r2SCAN+rVV10 predicts that Cd4AsP3 (P21) has a volume per atom of 21.8 A^3/atom.

B3LYP predicts that CsBa2SnS4Cl (P21/c) has a volume per atom of 33.4 A^3/atom. Experiment gives it a volume of 30.44 Å³/atom (153 K, diffraction).